{"compound": "Sn2CdS3", "space_group": "I4/mmm", "method": "DFT-LDA", "volume [Å³/atom]": 22}
{"compound": "FrZnBr3", "space_group": "C2/m", "method": "r²SCAN+rVV10", "volume [Å³/atom]": 35}
{"compound": "ordered AuGaS0.5Se1.5", "space_group": "C2", "method": "HSE06 hybrid DFT", "volume [Å³/atom]": 24}
{"compound": "PtNi5", "space_group": "Cmmm", "method": "DFT (PBEsol)", "volume [Å³/atom]": 11}
{"compound": "SrRuRh2Ga4", "space_group": "R-3m", "method": "r2SCAN meta-GGA", "volume [Å³/atom]": 18}
{"compound": "Ni6In2N", "space_group": "Fm-3m", "method": "r2SCAN meta-GGA", "volume [Å³/atom]": 12}
{"compound": "Nb6GeSb", "space_group": "Pm-3", "system": "periodic 1/1 multilayer", "method": "DFT (PBEsol)", "volume [Å³/atom]": 17}
{"compound": "PbSi8C", "space_group": "R3m", "method": "GFN1-xTB (tight binding)", "volume [Å³/atom]": 21}
{"compound": "Fr3IrF6", "space_group": "Fm-3m", "method": "HSE06 hybrid DFT", "volume [Å³/atom]": 23}
{"compound": "Ca7NiIr2O12", "space_group": "R32", "method": "r²SCAN+U", "volume [Å³/atom]": 12}
{"compound": "ZrS2I2", "space_group": "P-1", "system": "(001) plane strained biaxially by +0.5%", "method": "SevenNet-0+D3(BJ) (machine-learned potential)", "volume [Å³/atom]": 29}
{"compound": "LaCO", "space_group": "C2/m", "method": "r²SCANh", "volume [Å³/atom]": 17}
{"compound": "Sc7As3Se6", "space_group": "P4/mmm", "method": "r2SCAN meta-GGA", "volume [Å³/atom]": 23}
{"compound": "ZnHfN2", "space_group": "P3m1", "method": "r2SCAN meta-GGA", "volume [Å³/atom]": 12}
{"compound": "SbF3", "space_group": "P2_12_12_1", "method": "r2SCAN meta-GGA", "volume [Å³/atom]": 16, "measured": "SbF3 (Ama2): volume = 16.76 Å³/atom (diffraction)"}
{"compound": "MgCo6GaC2", "space_group": "Fm-3m", "system": "uniaxial strain ∥ [111]: +1.5%", "method": "DFT (PBEsol)", "volume [Å³/atom]": 10}
{"compound": "HfCoNiSi3", "space_group": "R3m", "system": "(0001) plane strained biaxially by -1%", "method": "TM", "volume [Å³/atom]": 14}
{"compound": "AgSn2Br5", "space_group": "C2/c", "method": "r2SCAN meta-GGA", "volume [Å³/atom]": 31}
{"compound": "ottemannite Sn2S3", "method": "r²SCAN+rVV10", "volume [Å³/atom]": 24, "measured": "volume = 23.28 Å³/atom (diffraction)"}
{"compound": "MgZn7SSe7", "space_group": "P3m1", "method": "r²SCAN+rVV10", "volume [Å³/atom]": 22}
{"compound": "D022 TaNi3", "space_group": "I4/mmm", "system": "(100) plane strained biaxially by -2.4%", "method": "DFT (PBEsol)", "volume [Å³/atom]": 12, "measured": "unstrained TaNi3 (I4/mmm): volume = 12.26 Å³/atom (diffraction)"}
{"compound": "Ga2Se5", "space_group": "C2/m", "method": "PET-OMAD-S+D3(BJ) (machine-learned potential)", "volume [Å³/atom]": 22}
{"compound": "Cd5Hg3S8", "space_group": "P3m1", "method": "Stillinger-Weber (force field)", "volume [Å³/atom]": 25}
{"compound": "TiRhCuAl", "space_group": "F-43m", "method": "r2SCAN meta-GGA", "volume [Å³/atom]": 14}